Computed values

1. Cu₂Te₂O₅Cl₂ in P4̄: HSE06 calculated band gap E_g 3.41 eV
2. MgBa₂B₆O₁₂ in R3̄, Cr substituting for Mg: r2SCAN with HSE06 band edges (remark: further charges may be stable) (+2/+1) charge transition level above the VBM 0.92 eV, (+2/+1) charge transition level below the CBM 6.27 eV, (+1/0) charge transition level above the VBM 4.82 eV, (+1/0) charge transition level below the CBM 2.38 eV, (0/-2) charge transition level above the VBM 6.47 eV, (0/-2) charge transition level below the CBM 0.73 eV
3. orthorhombic-II hafnium dioxide, (001) plane strained biaxially by +3%, remaining dimensions unchanged: r2SCAN mean nearest-neighbour distance 2.125 Å, minimum first-shell distance around Hf 2.111 Å, distance from hafnium to the furthest atom in its first coordination sphere 2.647 Å
4. BaMgSi in Pnma, neutral Mg vacancy, 24-atom cell, from the pure elements: SevenNet-l3i5 (machine-learned potential) formation energy 1.17 eV
5. calcium iridium zinc germanide (Ca₂Ir₂ZnGe₃) in Cm, Mössbauer signal from 193Ir nuclei: r2SCAN site-averaged isomer shift δ_IS (rel. to Ir metal) 0.52 mm/s
6. Sb₂SeS₂ in Pnma, p-type carriers: r2SCAN + spin-orbit coupling (remark: The undoped crystal's own electrons and holes change the coefficient by 10 μV/K or more up to 10¹⁸ per cm³ at 600 K and up to 10¹⁹ at 900 K, and the second set's often at heavier doping and lower temperature too. Those values, of which some even have their sign reversed, hang on the gap, and on giving electrons and holes the same relaxation time. r2SCAN usually makes a gap too narrow. HSE06 gives these bands a gap of 0.73 eV) maximum S²σ/τ at 300 K for abs(S) ≥ 100 μV/K 6.0 ×10¹⁰ W/(m K² s), maximum S²σ/τ at 600 K for abs(S) ≥ 100 μV/K 29 ×10¹⁰ W/(m K² s)
7. PdAu5Zn2 in Pbam: r2SCAN Fermi-level DOS including spin-orbit effects 0.36 per eV per atom
8. Sc₄Te₄Se in C2/m, (312̄) slab: r2SCAN+rVV10 E_vac − E_F 3.82 eV
9. LaZnAl in C2/m, (100) surface, 7.6 Å film: MACE-MPA-0 (machine-learned potential) surface formation energy 0.93 J/m^2
10. Bi₃La₈Te₄Se in R3̄m: r2SCAN+rVV10 modulus of rigidity (G) 30.9 GPa, Young's modulus 78.9 GPa, ν 0.28, density ρ 7.10 g cm⁻³, bulk modulus (K) 58.9 GPa, A^U 2.7
11. strontium calcium phosphide (SrCa₄P₈) in C2/m, C substituting for P, Wyck. 4i, x/a = 0.45, y/b = 0, z/c = 0.34: r2SCAN with HSE06 band edges (0/-1) charge transition level above the VBM 0.71 eV, (0/-1) charge transition level below the CBM 1.16 eV
12. silver ruthenium fluoride (Ag₃RuF₆) in P2₁/c: r2SCAN closest Ru–F contact distance 1.98 Å, closest Ag–F contact distance 2.41 Å
13. intermetallic Sc₂MnNi₃ in Cmmm, +0.8% uniaxial deformation along [001]: r2SCAN net spin moment 0.74 μB/atom
14. Nb2Se3 in P21/m: r2SCAN V/N 20.6 Å³/atom; vs expt.: volume 20.02 Å³/atom (diffraction)
15. AgInSe₂ (101) (I4̄2d)/CdSnAs₂ (101) (I4̄2d) heterojunction, fit 2: r2SCAN+rVV10 with HSE06 band edges (remark: this method missed its lab check) valence-band edge of AgInSe₂ above that of CdSnAs₂ -0.92 eV, conduction-band edge of AgInSe₂ above that of CdSnAs₂ -0.22 eV
16. Ti₂Al₂GeO₉ in C2/c: HSEsol E_f -2.93 eV atom⁻¹
17. GdSb (100) (Fm3̄m)/BeO (101̄0) (P6₃mc) interface: r2SCAN+rVV10 shortest interfacial contact distance 2.43 Å, interface dipole 0.512 eV
18. Ga₄BAs₅ in I4̄m2, -2% uniaxial deformation along [100]: r2SCAN (remark: without LO-TO splitting) top zone-centre optical mode 582 cm⁻¹
19. silver bismuth selenide (Ag₃BiSe₄) in I4̄2m: PBEsol density of electronic states g(E) within roughly 0.2 eV on either side of the Fermi level 0.571 states/eV per atom, Hill shear modulus 9.57 GPa, E_VRH 27.13 GPa, C11 62.81 GPa, C12 51.47 GPa, C13 51.04 GPa
20. SrLa5F17 in P1: r2SCAN V/N 14.3 Å³/atom
21. silver iron fluoride (Ag₅Fe₂F₁₂) in C2/m: HSE06 largest sphere-integrated Fe moment magnitude 4.04 μ_B, largest sphere-integrated Ag moment magnitude 0.57 μ_B, largest sphere-integrated F moment magnitude 0.14 μ_B
22. rubidium actinium copper sulfide (RbAc₂CuS₄) in Cmcm: r2SCAN+rVV10 E_hull 27 meV atom⁻¹, energy of cohesion 5.04 eV atom⁻¹, density ρ 5.38 g cm⁻³, ΔE_f with SOC -1.923 eV atom⁻¹
23. SbNO2F6 in Cmmm, at 8 GPa: DD-r2SCANH onset of the high-absorption region (α ≥ 10/μm) 9.837 eV, optical reflectivity at a wavelength of 589 nm 3.530 %, n at 589 nm 1.463, k (589 nm) 0.000, n at 193 nm 1.531, k (193 nm) 0.000
24. MgF₂ (100) (P4₂/mnm)/TlF₃ (010) (Pnma) interface: r2SCAN+rVV10 ideal work of separation 1.18 J/m^2, shortest interfacial contact distance 2.00 Å, interface dipole 0.40 eV
25. calcium ferrite in Pmmn: r2SCAN+U CBM effective mass 2.40 mₑ
26. Sr6Pd2Au in P-31m, (10-11) surface, ending in Sr over Sr and Pd: r2SCAN surface formation energy 0.52 J/m^2
27. barium gold gallium germanide (Ba₂Au₃Ga₄Ge) in P4̄m2: r2SCAN closest Au–Ga contact distance 2.64 Å, closest Ga–Ge contact distance 2.69 Å, closest Ba–Ga contact distance 3.51 Å
28. thallium copper manganese chloride (Tl₃CuMn₂Cl₉) in C2/m: r2SCAN+U density-of-states mass of conduction electrons 0.87 mₑ, N_c at 300 K 2.1e+19 per cm³, energy separation to the next conduction band of the same spin 3.41 eV, valence-band hole effective mass 1.5 mₑ, DOS effective mass m*_DOS (holes) 2.9 mₑ, effective density of states at the valence band edge at 300 K 1.2e+20 per cm³
29. intermetallic CuAuAl in I4mm: r2SCAN average QTAIM charge of Cu -0.33 e, average QTAIM charge of Au -1.52 e, average QTAIM charge of Al 1.85 e
30. La12SnSi6 in Im-3: r2SCAN (remark: metallic, and in good metals electrons carry most of the heat) ratio of bulk modulus to shear modulus 4.13, longitudinal elastic wave velocity (v_l) 3.16 km/s, S-wave velocity V_S 1.35 km/s, average acoustic velocity 1.53 km/s, θ_D 145 K, κ_ph,min 0.33 W/m·K
31. vertical W₀.₂₅Mo₀.₇₅Se₂/MoS₂ heterostructure of monolayers: r2SCAN+rVV10 with HSE06 band edges conduction-band edge of W0.25Mo0.75Se2 above that of MoS2 0.389 eV
32. SnPF₇ in P1, free carriers (electrons): r2SCAN + spin-orbit coupling (PF/τ)_max (300 K) 6.5 ×10¹⁰ W/(m K² s), (PF/τ)_max (600 K) 15 ×10¹⁰ W/(m K² s), (PF/τ)_max (900 K) 19 ×10¹⁰ W/(m K² s)